DFT results

Compound  Symmetry  Case  expt.  Method  Remark  Result
titanium palladium silicide (TiPdSi)  No. 62  -  -  DFT-PBEsol  -  minimum optical phonon frequency ω_min at the Γ point (imaginary modes negative) 107.1 1/cm; mean linear expansion coefficient α at 300 K 8.108 ppm/K; Grüneisen parameter at 300 K 1.746; C_p(300 K) 67.05 J/(mol K); 298.15 K entropy 75.24 J/(mol K)
Sc3Co2Pt intermetallic  No. 123  -  -  DFT-r2SCAN  -  E_hull 13 meV per atom; cohesive energy 5.20 eV/atom; density of states at the Fermi level 0.34 per eV per atom; bare linear specific-heat coefficient γ_b 4.80 mJ/(mol K²); mass density 7.60 g/cm3; SOC-corrected formation energy -0.658 eV/atom
NiCuSb2  P-3m1  +2% biaxial strain in the (11-20) plane  -  PBEsol+DMFT  -  γ 3.880 mJ/(mol K²)
SrAgGaAl2  Imm2  -  -  DFT-r2SCAN  -  E_hull 34 meV per atom; cohesive energy 3.28 eV/atom; density of states at the Fermi level 0.34 per eV per atom; bare linear specific-heat coefficient γ_b 4.00 mJ/(mol K²); mass density 4.92 g/cm3
amorphous Sn8Se92  -  -  -  r2SCAN+rVV10  a learned potential made the glass  vibrational entropy at 300 K 5.38 k_B per atom; vibrational zero-point energy 23.9 meV per atom
La3Ru2Al3 intermetallic  No. 12  -  -  PBEsol+DMFT  -  γ 12.720 mJ/(mol K²)
Ca3In2Si3O12  Ia-3d  -  -  DFT-r2SCAN  -  constant-volume heat capacity at 50 K 34 J/(mol K); constant-volume heat capacity at 100 K 126 J/(mol K); constant-volume heat capacity at 200 K 268 J/(mol K); constant-volume heat capacity at 298 K 350 J/(mol K); constant-volume heat capacity at 600 K 448 J/(mol K); constant-volume heat capacity at 1000 K 478 J/(mol K)
B20 NiSi  -  -  NiSi (Pnma): Sommerfeld coefficient = 1.73 mJ/(mol K²)  PBEsol+DMFT  -  γ 1.440 mJ/(mol K²)